Calculated properties

PBEsol on HSE06 bands+SOC run on LiMgAs in F-43m finished: electron mobility averaged over all directions at 300 K = 232.9 cm²/Vs, orientation-averaged mobility of holes at 300 K = 70.03 cm²/Vs
r²SCAN with HSE06 band edges run on tetragonal Ag2CuAsS4 in I-4, no. 82, V(S), in the growth regime where the defect forms most readily (remark: further charges may be stable) finished: charge-state 0 formation energy (E_F at the VB maximum) = 0.74 eV
r²SCAN+rVV10 run on ThNBr in P4/nmm, at 600 K finished: median group velocity v_g of the heat carriers in the direction of maximum thermal conductivity = 2.1 km/s, median phonon scattering time for heat-carrying modes in the direction of best heat conduction = 4.3 ps
DFT-r2SCAN run on tetragonal YZr4N4 in I4/m, no. 87, (110) facet, terminated by Y over ZrN and, on the other side, terminated by ZrN over N finished: γ_avg = 1.82 J m⁻², average isotropic surface stress (positive = tensile) = 2.2 N/m
DFT-r2SCAN run on tetragonal AgCuHgSnS4 in I-4, no. 82 finished: mean Bader charge on silver atoms = 0.42 e, mean Bader charge on copper atoms = 0.56 e, mean Bader charge on mercury atoms = 0.59 e, mean Bader charge on tin atoms = 1.54 e, mean Bader charge on sulfur atoms = -0.78 e
DFT-r2SCAN run on tetragonal Sc12In3Ga in P4/mmm, no. 123 finished: shear modulus = 43.7 GPa, elastic modulus = 107 GPa, Poisson's ratio = 0.23, D_calc = 4.37 g/cc, bulk modulus of elasticity = 66.1 GPa, universal anisotropy factor A_U = 0.15
rVV10 run on Heusler TiCo2Al in Fm-3m finished: C12 = 132.9 GPa, C44 = 120.6 GPa, maximum local spin moment = 0.620 μ_B, isotropic Poisson ratio (VRH) = 0.270, longitudinal sound velocity v_l (polycrystalline) = 6.988 km/s, polycrystalline transverse sound velocity = 3.921 km/s [observed: ordered moment 0.35 μB (for Co)]
DFT-r2SCAN run on Sc6Sn2P in P-62m finished: scandium 3d density of states at the Fermi energy per eV per scandium atom = 1.05, tin 5s density of states at the Fermi energy per eV per tin atom = 0.005, tin 5p density of states at the Fermi energy per eV per tin atom = 0.18, phosphorus 3p density of states at the Fermi energy per eV per phosphorus atom = 0.050
DFT-r2SCAN run on orthorhombic Ca2NiIrN2 in Pmmm, no. 47 finished: bare plasma frequency ω_pl = 4.96 eV, RMS Fermi velocity = 6.21 ×10⁵ m/s, λ × ρ_0 = 13.3 ×10⁻¹⁶ Ω m², smallest intraband plasma frequency = 0.94 eV, max. plasma freq. = 6.74 eV, resistivity × MFP along the best axis = 8.96 ×10⁻¹⁶ Ω m²
r²SCAN+rVV10 run on monoclinic C14H12Cl2Cu2N6 in C2/c, no. 15 finished: mean atoms-in-molecules (AIM) basin volume for Cu = 14.1 Å^3, mean atoms-in-molecules (AIM) basin volume for C = 9.6 Å^3, mean atoms-in-molecules (AIM) basin volume for N = 10.7 Å^3, mean atoms-in-molecules (AIM) basin volume for H = 5.7 Å^3, mean atoms-in-molecules (AIM) basin volume for Cl = 31.0 Å^3
r²SCAN+U run on hexagonal Zn2Ni3O8 in P63mc, no. 186, (10-10) facet, terminated by 2 O over Zn2NiO finished: surface formation energy = 2.00 J m⁻²
r²SCAN+U shifted to the HSE06 gap run on hexagonal Ca5Cr3O12Cl in P63, no. 173 finished: calculated onset–gap separation (E_onset − E_gap) = 0.02 eV, photon energy hν at the 10 per micron onset of direct absorption = 4.83 eV, absorption coefficient at 589 nm from direct transitions = 0.00 per μm, photovoltaic efficiency limit of a 0.5 μm film from direct optical transitions = 7.7 %
DFT-PBEsol run on Ti3ZnC2 MAX phase finished: formation energy = -0.72 eV atom⁻¹
DFT-r2SCAN run on hexagonal NbV2B6 in P6/mmm, no. 191 finished: number of 4d electrons per niobium atom in filled states = 4.2, occupied Nb 4d band center relative to the Fermi level = -4.94 eV, number of 3d electrons per vanadium atom in filled states = 3.9, occupied V 3d band center relative to the Fermi level = -3.19 eV, number of 2p electrons per boron atom in filled states = 2.5, occupied B 2p band center relative to the Fermi level = -6.24 eV
r²SCAN with HSE06 band edges run on tetragonal BaMo4O8(PO4)2 in I-42m, no. 121, La(Ba) (remark: further charges may be stable) finished: number of unpaired spins in charge state +1 = 0.00, number of unpaired spins in charge state 0 = 1
r²SCAN+rVV10 run on monoclinic Cs2TlInCl4 in P2/m, no. 10 finished: energy above hull (E_hull) = 91 meV per atom, cohesive energy of the solid = 3.14 eV atom⁻¹, D_calc = 4.15 g/cc, SOC-corrected formation energy = -1.638 eV atom⁻¹